Computed values

According to EAM (force field), NiPt (P2/m) has an average volume per atom of 12.6 A^3/atom. At the HSE06 hybrid DFT level, In2ZnSiTe4 (I-42m) shows an average volume per atom of 30.4 A^3/atom. According to HSE06 hybrid DFT, 2H-indium arsenide has an average volume per atom of 28.4 A^3/atom. When InAs (F-43m) is measured, the volume is 27.79 Å³/atom (diffraction). According to MACE-MPA-0 (machine-learned potential), cubic copper nitride (+3% uniaxial deformation along [111]) has an average volume per atom of 14.0 A^3/atom. As measured, unstrained Cu3N (Pm-3m) has a volume of 13.87 Å³/atom (diffraction). At the r²SCAN+U level, strontium hexaferrite (SrFe12O19) shows an average volume per atom of 10.9 A^3/atom. In the lab, it shows a volume of 10.81 Å³/atom (293 K, diffraction). According to DFT (PBEsol), RbLi2InBr6 (R-3) has an average volume per atom of 32.1 A^3/atom. According to SG4, Sc6Si2GeSe3 (C2/m) has an average volume per atom of 19.8 A^3/atom. At the DFT (PBEsol) level, HgPt3Al8 (Pm-3m) shows an average volume per atom of 17.8 A^3/atom. According to r2SCAN meta-GGA, Ni7Zn6Ge2 (R-3m) has an average volume per atom of 12.3 A^3/atom. According to rev-vdW-DF2, tetraberyllium boride (P4/nmm) has an average volume per atom of 7.8 A^3/atom. When Be4B (P4/nmm) is measured, the volume is 8.00 Å³/atom (diffraction). According to r²SCAN+rVV10, ZnGa3ON3 (P1) has an average volume per atom of 11.4 A^3/atom. According to r²SCAN+rVV10, PtGa2I6Cl2 (C2/m) has an average volume per atom of 36.0 A^3/atom. According to MACE-MPA-0 (machine-learned potential), WRh2Co (Cmcm) has an average volume per atom of 13.6 A^3/atom. At the r2SCAN meta-GGA level, La3AsO6 (Cmc21) shows an average volume per atom of 17.0 A^3/atom. At the r²SCAN+U level, Na2CuO2 (Immm) shows an average volume per atom of 13.0 A^3/atom. According to RPBE, sodium hexatitanate (C2/m) has an average volume per atom of 12.8 A^3/atom. In the lab, it shows a volume of 12.20 Å³/atom (diffraction). At the DFT (PBEsol) level, GeSiO4 (I41md) (-1.5% biaxial strain in the (001) plane) shows an average volume per atom of 8.4 A^3/atom. According to r²SCAN+rVV10, Ti2Ge (P-62m) has an average volume per atom of 16.1 A^3/atom. According to PET-OMAD-S (machine-learned potential), BaSrCa2Bi2S (Fmm2) has an average volume per atom of 34.2 A^3/atom. According to r²SCAN+rVV10, C13H18BrNO2 (P-1) has an average volume per atom of 9.0 A^3/atom. According to r2SCAN meta-GGA, Nb19Ge5 (P2/m) has an average volume per atom of 17.2 A^3/atom. At the rigid-ion Morse (force field) level, strontium orthostannate (P42/ncm) (+1.2% equibiaxial strain in (001)) shows an average volume per atom of 15.2 A^3/atom. At the r2SCAN meta-GGA level, V4WFe (P4/mmm) shows an average volume per atom of 13.4 A^3/atom. According to r²SCAN+rVV10, BrF2 (P1) has an average volume per atom of 19.1 A^3/atom.